* SrTi(BO3)2 (R-3): r²SCAN mean atomic volume 11.3 A^3/atom
* Al4Sb3As (P-43m, #215), neutral point defect V(Sb), Sb-rich limit: r2SCAN+rVV10 defect formation enthalpy ΔHf 3.93 eV
* Bi2Mo3Te3 (P21/m): r2SCAN+rVV10 shear elastic modulus 14 GPa, Young's modulus E 37 GPa
* TiTaGeC (P63mc): r²SCAN reflectance at a wavelength of 450 nm 45 %, reflectance at a wavelength of 550 nm 46 %, reflectance at a wavelength of 633 nm 49 %, reflectance at a wavelength of 650 nm 50 %
* zinc-blende cadmium oxide: r²SCAN B/G 6.93, longitudinal acoustic velocity 4.43 km/s, vt 1.54 km/s, vm 1.75 km/s, characteristic Debye temperature Θ 205 K, κL,min 0.65 W/(m·K); vs experiment: CdO (NaCl structure, Fm-3m): Debye temperature 255 K (diffraction, neutral-atom scattering factors, X-ray Debye-Waller factors)
* Sc2Ni5As3 (Cmc2_1, #36): r²SCAN mean Bader atomic volume of scandium 10.3 Å3, mean Bader atomic volume of nickel 12.9 Å3, mean Bader atomic volume of arsenic 17.7 Å3
* YRhO3 (C2/c, #15): r2SCAN+SOC hole-band spin splitting 0.00 meV, valence-band spin-splitting constant 0.00 eV Å, spin-orbit-induced spin splitting in the conduction band 0.00 meV, conduction-band spin-splitting coefficient α 0.00 eV Å
* Sc4GeSe3 (Cmmm, #65): r²SCAN scandium 3d occupation number per atom 1.9, barycentre of the filled part of the Sc 3d band referenced to the Fermi energy -3.13 eV, germanium 4s occupation number per atom 1.4, barycentre of the filled part of the Ge 4s band referenced to the Fermi energy -8.99 eV, germanium 4p occupation number per atom 3.4, barycentre of the filled part of the Ge 4p band referenced to the Fermi energy -2.38 eV
* K2ThSeS2 (C2/m), at 300 K: r2SCAN+rVV10 frequency below which phonons contribute 50% of κL in 100 nm grains 46 cm^-1, frequency below which phonons contribute 90% of κL in 100 nm grains 150 cm^-1
* AgAu2Al2 (P-1, #2): r²SCAN Drude plasma energy ħΩ_p 5.48 eV, r.m.s. Fermi speed 9.45 ×10⁵ m/s, product of resistivity and mean free path 16.7 ×10⁻¹⁶ Ω m², minimum unscreened plasma frequency 4.85 eV, maximum plasma energy ħω_p 6.34 eV, ρ0λ along the best axis 12.8 ×10⁻¹⁶ Ω m²
* InAlO2 (P6_3/mmc, #194): PET-OMAD-S (machine-learned potential) (remark: without LO-TO splitting) ω_max(Γ) 669 cm^-1
* (20-1)-oriented Sr2ScIrO6 surface (C2/m, #12), outermost layer Sc, subsurface 2 O: r²SCAN WF 2.14 eV
* Co5Rh2 (C2/c, #15): r2SCAN+SOC magneto-crystalline anisotropy energy density K_MCA 0.16 MJ/m³, magnetic anisotropy energy (MAE) 0.017 meV per magnetic atom, μ₀H_K 0.26 T, magnetic hardness parameter √(K/(μ₀M_s²)) 0.29, theoretical maximum energy product 271 kJ/m³, spin magnetization μ₀M 1.58 T
* MgZrSnO4 (P-1): r2SCAN+rVV10 ρ_calc 4.64 g cm⁻³, energy relative to competing phases 161 meV/atom, E_coh 5.99 eV/atom
* CsCl-type ZnMn: PET-OMat-S (machine-learned potential) mean atomic volume 13.6 A^3/atom; vs experiment: volume 14.47 Å³/atom (diffraction)
* Ag2GaAlO4 (I-4, #82), CB electrons: r2SCAN+SOC (remark: The undoped crystal's own electrons and holes change the coefficient by 10 μV/K or more up to 10¹⁸ per cm³ at 900 K, and the second set's often at heavier doping and lower temperature too. Those values hang on the gap, and on giving electrons and holes the same relaxation time. r2SCAN usually makes a gap too narrow. HSE06 gives these bands a gap of 1.95 eV) Seebeck coefficient S at T = 300 K and doping concentration 1e+18 cm⁻³ -341 μV/K, Seebeck coefficient S at T = 300 K and doping concentration 1e+19 cm⁻³ -158 μV/K, Seebeck coefficient S at T = 300 K and doping concentration 1e+20 cm⁻³ -45 μV/K